PdGe7V16O48 (space group P-1)
functional: r2SCAN+U
ΔEf: -2.19 eV per atom

MnFe4Al3 (space group P4/mmm)
functional: DFT-r2SCAN
shortest Fe–Al bond length: 2.60 Å
nearest-neighbour spacing d(Mn–Mn): 2.64 Å

intermetallic YMg2In (space group P4/mmm)
functional: DFT-r2SCAN
⟨V_Bader⟩(Y): 19.5 Å^3
⟨V_Bader⟩(Mg): 16.2 Å^3
⟨V_Bader⟩(In): 45.5 Å^3

intermetallic MgZn11Al (space group C2/m)
functional: DFT-r2SCAN
shear modulus G: 30.8 GPa
Young's modulus E: 82.2 GPa
Poisson's ratio: 0.33
density ρ: 6.48 g cm⁻³
bulk modulus under hydrostatic loading: 82.3 GPa
universal anisotropy factor AU: 0.22

rubidium strontium bromide (RbSrBr3) (space group Pnma), (001) surface
functional: DFT-r2SCAN
surface energy γ: 0.25 J/m^2

intermetallic MgIn4Ga (space group C2/m)
functional: DFT-r2SCAN
B0: 46 GPa

SeF (space group P1)
functional: r2SCAN+rVV10
number of electrons in occupied 4p states per Se atom: 3.3
mean energy of the filled selenium 4p states measured from the valence band edge: -3.08 eV
number of electrons in occupied 2p states per F atom: 5.3
mean energy of the filled fluorine 2p states measured from the valence band edge: -5.01 eV

matlockite-type BaHBr, evaluated at temperature T = 300 K
functional: r2SCAN+rVV10
lattice contribution to the thermal conductivity parallel to a: 4.0 W/(m K)
lattice thermal conductivity along the b axis: 4.0 W/(m K)
c-axis lattice thermal conductivity: 2.7 W/(m K)

copper indium fluoride (Cu2InF8) (space group I422)
functional: DFT-r2SCAN
number of electrons in occupied 2p states per F atom: 5.6
centre of gravity of the occupied F 2p states with respect to the Fermi energy: -3.48 eV

K2GeAs2 (space group Ibam), Sb on Ge's site
functional: DD-RSH-CAM
(0/1+) charge transition level above the VBM: 1.23 eV
(0/1+) charge transition level below the CBM: 0.73 eV
(1-/0) charge transition level above the VBM: 1.72 eV
(1-/0) charge transition level below the CBM: 0.24 eV

intermetallic Hf2Rh5Pt (space group Pbam)
functional: DFT-r2SCAN
400–700 nm absorption cross section per volume of a sphere in water in the small-particle limit: 11 μm²/μm³
700–1350 nm absorption cross section per volume of a sphere in water in the small-particle limit: 4.0 μm²/μm³

intermetallic Pd2Cu3 (space group C2/m)
functional: DFT-r2SCAN
Pd 4d partial density of states at the Fermi level per eV per Pd atom: 0.29
Cu 3d partial density of states at the Fermi level per eV per Cu atom: 0.11

BCl (space group P4_2/nmc), external pressure of 0.5 GPa
functional: HSE06+D3
lattice constant a: 8.085 Å
lattice constant c: 5.409 Å
density ρ: 1.738 g cm⁻³
mean NN distance: 1.696 Å
d_min(B–first shell): 1.679 Å
distance from B to its farthest first-shell neighbor: 1.712 Å
experiment: BCl (P42/nmc) at ambient pressure: density 1.724 g/cm³ (single crystal, X-ray density, single-crystal X-ray diffraction); BCl (P42/nmc) at ambient pressure: a = 8.09, c = 5.45 Å (diffraction)

zirconium niobium arsenide (ZrNbAs) (space group I4/mmm), biaxial ε∥ = -0.8%, (001) plane
functional: DFT-r2SCAN
frequency of the lowest Γ-point optical mode (negative values denote imaginary frequencies): 112.0 cm⁻¹

intermetallic Nb3Au2 (space group I4/mmm), uniaxial [100] strain of +3%, laterally clamped
functional: PET-OMat-S (machine-learned potential)
remark: without LO-TO splitting
highest Γ-point phonon frequency: 224 cm⁻¹

intermetallic Ba2RhCu (space group Amm2)
functional: DFT-r2SCAN
interband contribution to ε2 at 3 eV: 10
interband contribution to ε2 at 5 eV: 3.6

LuGd3Ge4O14 (space group R-3m)
functional: DFT-r2SCAN
remark: the magnetic order is undecided
magnetic moment: 0.32 Bohr magnetons per atom

Cr2K3P3S12 (space group P2_1/c)
functional: r2SCAN+D3
remark: in its own antiferromagnetic order
magnetic moment: 0.00 Bohr magnetons per atom

CaTi2O4-type Al2MgO4, (001)-plane biaxial strain: +3.6%, cell clamped out of plane
functional: HSE06+BSE
589 nm refractive index with excitonic contributions included: 1.837
experiment: unstrained Al2MgO4 (cubic spinel, Fd-3m): refractive index 1.72 (ceramic)

P63/mmc BaNiO3(10-10) on C2/c Ta2O5(100)
functional: r2SCAN+rVV10 with HSE06 band edges
barrier height for holes going from the film to the substrate: 0.694 eV
barrier height for electrons going from the substrate to the film: -0.795 eV

yttrium gallium silicide (YGaSi) (space group Imma)
functional: DFT-r2SCAN
unscreened intraband plasma energy: 3.08 eV
smallest principal value of unscreened ħω_p: 2.80 eV
energy of the lowest plasmon mode: 15.04 eV
solar absorptance αs (opaque): 43 %
T_lum (film thickness 10 nm): 22 %
spectral width of the hyperbolic regime: 0.00 eV

barium gallium oxide (Ba5Ga6O14) (space group Cmc2_1)
functional: DFT-r2SCAN
energy above hull (E_hull): 42 meV/atom
E_coh: 5.18 eV per atom
density ρ: 5.45 g cm⁻³

Sc6As5Te (space group C2/m), (10-1) surface, ending in Sc over Sc4As5Te
functional: DFT-r2SCAN
surface energy γ: 0.65 J/m^2

RbZnH2Se2O6Cl (space group P2/c), V_H defect
functional: r2SCAN with HSE06 band edges
remark: further charges may be stable
(1-/0) charge transition level above the VBM: 2.40 eV
(1-/0) charge transition level below the CBM: 3.50 eV

tin iridium oxide (SnIrO4) (space group Cmmm)
functional: DFT-r2SCAN
molecular-field ordering temperature: 246 K
ΘCW: 191 K
spin-wave bandwidth: 336 meV

η-carbide-type Ni2Ti4O
functional: MS2
magnetic moment: 0.29 Bohr magnetons per atom

barium nickel vanadium oxide (BaNi2V2O8) (space group R-3)
functional: DFT-HSE06
magnitude of the largest Ni magnetic moment within atomic spheres: 1.70 μB
experiment: ordered moment 1.55 μB (for Ni, at 8 K, by neutron diffraction, on a powder)

C14H9Cl2NO (space group P2_1)
functional: r2SCAN+rVV10
energy above hull (E_hull): 269 meV/atom
E_coh: 5.25 eV per atom
density ρ: 1.59 g cm⁻³

Y8PtAs3Te4 (space group R-3m)
functional: r2SCAN+rVV10
remark: metallic, and in good metals electrons carry most of the heat
ratio of bulk modulus to shear modulus: 1.66
longitudinal acoustic velocity: 4.48 km/s
transverse sound velocity: 2.59 km/s
Debye velocity: 2.88 km/s
Debye temperature θD: 286 K
glass limit of κ_lat: 0.60 W/(m K)

TiMn3Co4 (space group Im-3m)
functional: r2SCAN+SOC
spin part of the magnetisation: 1.60 T

barium strontium silver chloride (BaSr2AgCl8) (space group P-1)
functional: DFT-HSE06
theoretical lowest direct bandgap: 1.62 eV

cesium gallium sulfide (Cs4Ga2S5) (space group P-1)
functional: DFT-HSE06
theoretical lowest direct bandgap: 3.92 eV
theoretical Eg (with SOC): 3.92 eV